Calculated properties

triclinic Cu5O13TlV3 (P-1) | r²SCAN+U | distance to the convex hull: 3 meV atom⁻¹ | density: 5.47 g/cc | energy of formation including the spin-orbit interaction: -1.560 eV atom⁻¹
cubic Cd2Nb2O7 (Fd-3m) | r2SCAN | distance to the convex hull: 13 meV atom⁻¹ | cohesive energy per atom: 5.52 eV atom⁻¹ | density: 6.19 g/cc [experimental value: density 6.28 g/cm³ (cubic, 298 K)]
Sr2Cu2CoO2Se2 (I4/mmm) | r2SCAN | distance to the convex hull: 37 meV atom⁻¹ | cohesive energy per atom: 4.50 eV atom⁻¹ | density: 6.07 g/cc
hexagonal BaGeO9Si3 (P-6c2) | r2SCAN | distance to the convex hull: 0.0 meV atom⁻¹ | cohesive energy per atom: 6.12 eV atom⁻¹ | density: 4.03 g/cc
triclinic Cl8Sn2TlY (P-1) | r²SCAN+rVV10 | distance to the convex hull: 58 meV atom⁻¹ | cohesive energy per atom: 3.68 eV atom⁻¹ | density: 3.78 g/cc | energy of formation including the spin-orbit interaction: -1.654 eV atom⁻¹
monoclinic Cl6Cs2RbTb (P2_1/c) | r²SCAN+rVV10 (remark: 4f levels left out) | distance to the convex hull: 15 meV atom⁻¹ | density: 3.39 g/cc
triclinic C12H9ClMnN8 (P-1) | r²SCAN+rVV10 | distance to the convex hull: 336 meV atom⁻¹ | cohesive energy per atom: 4.99 eV atom⁻¹ | density: 1.73 g/cc
LiAgZn2F8 (Cmmm) | r2SCAN | distance to the convex hull: 54 meV atom⁻¹ | cohesive energy per atom: 3.39 eV atom⁻¹ | density: 4.45 g/cc
monoclinic CuF6KRu (C2) | r2SCAN | distance to the convex hull: 52 meV atom⁻¹ | cohesive energy per atom: 3.95 eV atom⁻¹ | density: 3.69 g/cc
triclinic C12H10Cl2HgN2 (P-1) | r²SCAN+rVV10 | distance to the convex hull: 258 meV atom⁻¹ | cohesive energy per atom: 4.85 eV atom⁻¹ | density: 2.52 g/cc | energy of formation including the spin-orbit interaction: -0.079 eV atom⁻¹
NaSiBO4 (P63) | r2SCAN | distance to the convex hull: 9 meV atom⁻¹ | cohesive energy per atom: 6.05 eV atom⁻¹ | density: 2.92 g/cc
triclinic F6PdSc (P-1) | r2SCAN | distance to the convex hull: 61 meV atom⁻¹ | cohesive energy per atom: 4.48 eV atom⁻¹ | density: 4.07 g/cc
monoclinic Ni3O6Te (P2_1/c) | r²SCAN+U | distance to the convex hull: 66 meV atom⁻¹ | density: 6.42 g/cc | energy of formation including the spin-orbit interaction: -1.190 eV atom⁻¹ [experimental value: Ni3O6Te (R3): formation enthalpy -1265 kJ/mol (powder, 298 K, transpiration vapour pressure)]
rhombohedral B6CaHfO18Sr6 (R-3) | r2SCAN | distance to the convex hull: 0.0 meV atom⁻¹ | cohesive energy per atom: 6.50 eV atom⁻¹ | density: 4.48 g/cc | energy of formation including the spin-orbit interaction: -3.139 eV atom⁻¹
tetragonal As2O9V3 (P4bm) | r²SCAN+U+rVV10 | distance to the convex hull: 28 meV atom⁻¹ | density: 4.34 g/cc
monoclinic Cl6CuRbRh (C2) | r²SCAN+rVV10 | distance to the convex hull: 54 meV atom⁻¹ | cohesive energy per atom: 3.24 eV atom⁻¹ | density: 3.21 g/cc